First-principles data

## MnAlSi (P4/nmm, tetragonal), (001)-oriented surface, t_film = 11.4 Å
PBEsol+DMFT results
linear specific heat coefficient γ: 30.30 mJ/(mol K²)

## Cd2SnAs4 (Pnma)
r²SCAN+rVV10 results
vibrational entropy at 50 K: 48.3 J/(mol K)
vibrational entropy at 100 K: 115.5 J/(mol K)
vibrational entropy at 200 K: 214.2 J/(mol K)
vibrational entropy at 298 K: 279.3 J/(mol K)
vibrational entropy at 600 K: 398.3 J/(mol K)
vibrational entropy at 1000 K: 486.5 J/(mol K)

## BaCa3Ge2 (Pmc21)
r2SCAN results
molar heat capacity at constant volume at 50 K: 63.6 J/(mol K)
molar heat capacity at constant volume at 100 K: 112.8 J/(mol K)
molar heat capacity at constant volume at 200 K: 138.6 J/(mol K)
molar heat capacity at constant volume at 298 K: 144.6 J/(mol K)
molar heat capacity at constant volume at 600 K: 148.2 J/(mol K)
molar heat capacity at constant volume at 1000 K: 149.4 J/(mol K)

## Co7Ir (Fm-3m, cubic)
r2SCAN results
molar heat capacity at constant volume at 50 K: 34.4 J/(mol K)
molar heat capacity at constant volume at 100 K: 110.4 J/(mol K)
molar heat capacity at constant volume at 200 K: 168.8 J/(mol K)
molar heat capacity at constant volume at 298 K: 184.8 J/(mol K)
molar heat capacity at constant volume at 600 K: 196.0 J/(mol K)
molar heat capacity at constant volume at 1000 K: 198.4 J/(mol K)

## Ag5Ga2 (C2/c, monoclinic)
r2SCAN results
E above hull: 24 meV/atom
cohesive energy per atom: 2.85 eV atom⁻¹
Fermi-level density of states: 0.26 per eV per atom
Sommerfeld constant without mass enhancement: 4.34 mJ/(mol K²)
density ρ: 9.52 g cm⁻³

## SrCrAsO6 (P312, trigonal)
r²SCAN+U results
vibrational entropy at 50 K: 12.6 J/(mol K)
vibrational entropy at 100 K: 42.3 J/(mol K)
vibrational entropy at 200 K: 106.2 J/(mol K)
vibrational entropy at 298 K: 163.8 J/(mol K)
vibrational entropy at 600 K: 294.3 J/(mol K)
vibrational entropy at 1000 K: 402.3 J/(mol K)

## Ti2Cu3Al (Cmmm, orthorhombic), (010)-oriented surface, t_film = 19.0 Å
PBEsol+DMFT results
linear specific heat coefficient γ: 24.960 mJ/(mol K²)

## Co2Zn2SnGe (Amm2, orthorhombic)
PBEsol+DMFT results
linear specific heat coefficient γ: 11.904 mJ/(mol K²)

## Ti6PtSn (Pm-3)
r2SCAN results
E above hull: 24 meV/atom
cohesive energy per atom: 5.13 eV atom⁻¹
Fermi-level density of states: 1.00 per eV per atom
Sommerfeld constant without mass enhancement: 18.80 mJ/(mol K²)
density ρ: 7.44 g cm⁻³
formation energy with SOC: -0.499 eV atom⁻¹

## MgHfNiIr (F-43m, cubic)
r2SCAN results
E above hull: 18 meV/atom
cohesive energy per atom: 5.59 eV atom⁻¹
Fermi-level density of states: 0.52 per eV per atom
Sommerfeld constant without mass enhancement: 4.92 mJ/(mol K²)
density ρ: 12.17 g cm⁻³
formation energy with SOC: -0.627 eV atom⁻¹

## Sc6Cu7Zn16 (Fm-3m)
r2SCAN results
E above hull: 0.0 meV/atom
cohesive energy per atom: 2.90 eV atom⁻¹
Fermi-level density of states: 0.37 per eV per atom
Sommerfeld constant without mass enhancement: 25.5 mJ/(mol K²)
density ρ: 6.73 g cm⁻³

## KCuGaF6 (P21/c)
r2SCAN results
vibrational entropy at 50 K: 23.4 J/(mol K)
vibrational entropy at 100 K: 73.8 J/(mol K)
vibrational entropy at 200 K: 165.6 J/(mol K)
vibrational entropy at 298 K: 236.7 J/(mol K)
vibrational entropy at 600 K: 380.7 J/(mol K)
vibrational entropy at 1000 K: 492.3 J/(mol K)

## Ga3AlSb4 (P-43m)
r²SCAN+rVV10 results
vibrational entropy at 50 K: 43.2 J/(mol K)
vibrational entropy at 100 K: 111.2 J/(mol K)
vibrational entropy at 200 K: 218.4 J/(mol K)
vibrational entropy at 298 K: 291.2 J/(mol K)
vibrational entropy at 600 K: 426.4 J/(mol K)
vibrational entropy at 1000 K: 527.2 J/(mol K)

## CsMnGa2(PO4)3·2H2O (C2/c, monoclinic)
r²SCAN+U results
molar heat capacity at constant volume at 50 K: 72 J/(mol K)
molar heat capacity at constant volume at 100 K: 170 J/(mol K)
molar heat capacity at constant volume at 200 K: 302 J/(mol K)
molar heat capacity at constant volume at 298 K: 385 J/(mol K)
molar heat capacity at constant volume at 600 K: 508 J/(mol K)
molar heat capacity at constant volume at 1000 K: 560 J/(mol K)

## Ac2PuN4 (I4/mmm, tetragonal)
r2SCAN results
E above hull: 4 meV/atom
cohesive energy per atom: 5.50 eV atom⁻¹
Fermi-level density of states: 0.27 per eV per atom
Sommerfeld constant without mass enhancement: 4.55 mJ/(mol K²)
density ρ: 10.4 g cm⁻³
formation energy with SOC: -1.359 eV atom⁻¹

## V4ZnC2As (P-6m2, hexagonal)
PBEsol+DMFT results
linear specific heat coefficient γ: 10.880 mJ/(mol K²)

## Ti3GaN (Cmcm, orthorhombic)
PBEsol+DMFT results
linear specific heat coefficient γ: 8.500 mJ/(mol K²)

## CoCO3 (Pnma, orthorhombic)
r²SCAN+U results
vibrational entropy at 50 K: 3.5 J/(mol K)
vibrational entropy at 100 K: 17.0 J/(mol K)
vibrational entropy at 200 K: 50.0 J/(mol K)
vibrational entropy at 298 K: 77.5 J/(mol K)
vibrational entropy at 600 K: 141.0 J/(mol K)
vibrational entropy at 1000 K: 197.0 J/(mol K)
experiment: CoCO3 (R-3c): standard entropy 89 J/(mol K) (298 K)

## MoB (I4_1/amd, tetragonal)
r²SCAN, quasi-harmonic to first order, at constant pressure, with the electrons' part, if any results
r2SCAN-calculated heat capacity Cp at 300 K: 37.6 J/(mol K)
experiment: heat capacity 39.4 J/(mol K) (polycrystal, 298.16 K, drop calorimetry)

## CoAlSi (P2_1/m, monoclinic)
PBEsol+DMFT at 600 K with a fixed double counting results
share of the density of states projected onto magnetic ions at the poorer gap edge in dynamical mean-field theory (0 if there is no gap or a wide band sets it): 0.00 %
electronic heat capacity coefficient by DMFT: 4.23 mJ/(mol K²)

## ZrRhGe2 (Pbam, orthorhombic)
r2SCAN results
E above hull: 8 meV/atom
cohesive energy per atom: 5.47 eV atom⁻¹
Fermi-level density of states: 0.59 per eV per atom
Sommerfeld constant without mass enhancement: 5.60 mJ/(mol K²)
density ρ: 8.56 g cm⁻³

## Ba2YInS5 (Cmc21)
r²SCAN+rVV10 results
molar heat capacity at constant volume at 50 K: 69.3 J/(mol K)
molar heat capacity at constant volume at 100 K: 139.5 J/(mol K)
molar heat capacity at constant volume at 200 K: 194.4 J/(mol K)
molar heat capacity at constant volume at 298 K: 209.7 J/(mol K)
molar heat capacity at constant volume at 600 K: 220.5 J/(mol K)
molar heat capacity at constant volume at 1000 K: 223.2 J/(mol K)

## chalcopyrite AgAlTe2
r2SCAN results
mean linear expansion coefficient α at 300 K: 7.303 10⁻⁶/K
Grüneisen γ(300 K): 0.811
Cp (300 K): 94.92 J/(mol K)
absolute entropy at 298.15 K: 167.16 J/(mol K)

## CsAg3Hg2SnAs4Te2Se10 (C2, monoclinic), element: Cs
r²SCAN+rVV10, harmonic results
upper edge divided by lower edge of the lowest-frequency gap in the r2SCAN phonon spectrum (set to 1 without a gap): 1.12
E_ZPE (r2SCAN): 22.0 meV/atom
vibrational contribution to the entropy at 298 K using the r²SCAN functional: 1051 J/(mol K)
average vibrational frequency of Cs (r2SCAN): 36 cm^-1
mean force constant of Cs (r2SCAN): 12 N/m
r2SCAN rms vibrational amplitude of Cs per Cartesian direction at 0 K: 0.0631 angstrom

## Sr3PtCu (P21/m)
r2SCAN results
E above hull: 65 meV/atom
cohesive energy per atom: 3.39 eV atom⁻¹
Fermi-level density of states: 0.57 per eV per atom
Sommerfeld constant without mass enhancement: 6.70 mJ/(mol K²)
density ρ: 5.28 g cm⁻³
formation energy with SOC: -0.377 eV atom⁻¹

## SrCaTeSe (R3m, rhombohedral)
r²SCAN+rVV10 results
vibrational entropy at 50 K: 20.8 J/(mol K)
vibrational entropy at 100 K: 62.8 J/(mol K)
vibrational entropy at 200 K: 122.4 J/(mol K)
vibrational entropy at 298 K: 160.4 J/(mol K)
vibrational entropy at 600 K: 228.8 J/(mol K)
vibrational entropy at 1000 K: 279.6 J/(mol K)

## Al4CO4 (Cmc2_1, orthorhombic)
a learned potential, harmonic, on a structure that the potential relaxed and DFT didn't results
edge ratio ν_high/ν_low of the lowest-lying vibrational band gap predicted by an ML potential (1 for a gapless spectrum): 1
EZP (ML potential): 94.0 meV/atom
vibrational entropy at 298 K from a machine-learning potential: 108.0 J/(mol K)

## Y2Pt2Sn (P4/mbm)
r2SCAN results
E above hull: 44 meV/atom
cohesive energy per atom: 5.78 eV atom⁻¹
Fermi-level density of states: 0.44 per eV per atom
Sommerfeld constant without mass enhancement: 5.25 mJ/(mol K²)
density ρ: 10.39 g cm⁻³
formation energy with SOC: -1.177 eV atom⁻¹

## Ni4B3 (Pnma)
r2SCAN results
E above hull: 0.0 meV/atom
cohesive energy per atom: 5.59 eV atom⁻¹
Fermi-level density of states: 0.39 per eV per atom
Sommerfeld constant without mass enhancement: 6.37 mJ/(mol K²)
density ρ: 7.72 g cm⁻³
experiment: density 7.55 g/cm³ (o-Ni4B3, orthorhombic)

## MgAg2Au (I-4m2, tetragonal)
r2SCAN results
E above hull: 41 meV/atom
cohesive energy per atom: 2.98 eV atom⁻¹
Fermi-level density of states: 0.27 per eV per atom
Sommerfeld constant without mass enhancement: 2.52 mJ/(mol K²)
density ρ: 10.45 g cm⁻³
formation energy with SOC: -0.267 eV atom⁻¹

## VNiSi (Pnma)
r2SCAN results
E above hull: 0.0 meV/atom
cohesive energy per atom: 5.28 eV atom⁻¹
Fermi-level density of states: 0.24 per eV per atom
Sommerfeld constant without mass enhancement: 1.71 mJ/(mol K²)
density ρ: 6.26 g cm⁻³

## amorphous TiTaOx (Ti:Ta = 60:40)
r²SCAN+rVV10 results
remark: a learned potential made the glass
vibrational entropy at 300 K: 2.24 k_B per atom
zero point energy EZP: 73.6 meV/atom